Calculated properties

| formula | symmetry | system | functional | remark | result | experiment |
|---|---|---|---|---|---|---|
| rutile MgF2 | P42/mnm | (100) surface, ending in F over Mg, from the bulk band edges | HSE06 | - | surface electron affinity (EA) 2.11 eV | - |
| tungsten trioxide | No. 113 | -2.25% biaxial strain in the (100) plane | vdW-DF-C09 | - | cell volume per atom 13.3 Å³/atom | unstrained WO3 (P21/c): volume = 13.24 Å³/atom (diffraction) |
| zincblende Si<sub>0.5</sub>Ge<sub>0.5</sub> | No. 216 | As–F complex (As<sub>Si</sub>–F<sub>i</sub>), an ordered alloy | HSE06 | shallow levels aren't counted | lowest stable charge state 0 e | - |
| Sc2PdIn | P4/mmm | - | r2SCAN | - | average interband dielectric loss factor ε″ over the 800–2500 nm band 17 | - |
| diamond cubic silicon | - | Ga–C complex (Ga<sub>Si</sub>–C<sub>i</sub>) | HSE06 | - | charge-state transition level (0/−1) referenced to the VBM 0.77 eV; charge-state transition level (0/−1) under the CBM 0.38 eV | - |
| calcium nickel boride (CaNi<sub>2</sub>B<sub>2</sub>) | No. 15 | - | MACE-MPA-0 (machine-learned potential) | - | minimum optical phonon frequency ω<sub>min</sub> at the Γ point (imaginary modes negative) 124.3 cm-1 | - |
| Cd<sub>3</sub>S<sub>2</sub>Te | No. 186 | - | PBEsol | - | C<sub>44</sub> 12.00 GPa; Poisson's ratio from the Hill-averaged bulk and shear moduli 0.374; longitudinal wave velocity of the polycrystalline aggregate 3.671 km/s; polycrystalline shear wave velocity 1.646 km/s; Debye temperature from elastic constants 182.7 K | - |
| Sc-Mg-Pt compound Sc<sub>2</sub>MgPt<sub>2</sub> | No. 127 | - | r2SCAN | - | unscreened Drude ħω_p 4.34 eV; smallest principal value of unscreened ħω_p 3.55 eV; ħω of the lowest plasmon 11.51 eV; localized surface plasmon resonance quality factor −ε<sub>1</sub>/ε<sub>2</sub> at 633 nm 0.66; solar absorptivity of the opaque material 38 %; daylight transmittance of a 10 nm film 36 % | - |
| lanthanum manganese hafnium oxide (LaMnHfO<sub>5</sub>) | No. 5 | - | r2SCAN+U | the magnetic order is undecided | maximum local magnetic moment 3.53 μ_B; saturation magnetic polarisation J<sub>s</sub> 0.48 T; absolute value of the spin polarization at E<sub>F</sub> 100 %; energy gain of the FM state over the most stable alternative spin configuration 0.0 meV per magnetic atom | - |
| baddeleyite (zirconia) | - | Al–Sc complex (Al<sub>Zr</sub>–Sc<sub>Zr</sub>) | PBE0 | - | pair binding energy (positive = bound) for Al<sub>Zr</sub>′ + Sc<sub>Zr</sub>′ → (Al<sub>Zr</sub>–Sc<sub>Zr</sub>)′′ -0.08 eV | - |
| ruthenium silicide (Ru<sub>3</sub>Si<sub>2</sub>) | No. 164 | - | WC | - | DOS within ~0.2 eV of E<sub>F</sub> 1.046 states/eV per atom | - |
| Nb-V compound Nb<sub>6</sub>V | No. 148 | - | r2SCAN | - | cell volume per atom 17.4 Å³/atom | - |
| Ti-Ta-Pd compound Ti<sub>2</sub>TaPd<sub>3</sub> | No. 65 | - | r2SCAN | - | maximum ρλ over the transport axes 15.1 ×10⁻¹⁶ Ω m² | - |
| Mg6Cu16Si7-type Nb<sub>6</sub>Ni<sub>16</sub>Ge<sub>7</sub> | - | - | r2SCAN | - | plasma frequency ω<sub>p</sub> 1.80 eV; root mean square (RMS) electron velocity on the Fermi surface 1.58 ×10⁵ m/s; resistivity–mean free path product (ρλ) 26.8 ×10⁻¹⁶ Ω m² | - |
| Ni-Ag compound NiAg<sub>8</sub> | No. 139 | - | PBEsol | - | C<sub>44</sub> 61.46 GPa; Poisson's ratio from the Hill-averaged bulk and shear moduli 0.361; longitudinal wave velocity of the polycrystalline aggregate 4.079 km/s; polycrystalline shear wave velocity 1.902 km/s; Debye temperature from elastic constants 253.4 K | - |
| Zr-W-Ir compound Zr<sub>6</sub>WIr<sub>5</sub> | No. 71 | - | r2SCAN | - | heat of formation -0.74 eV per atom | - |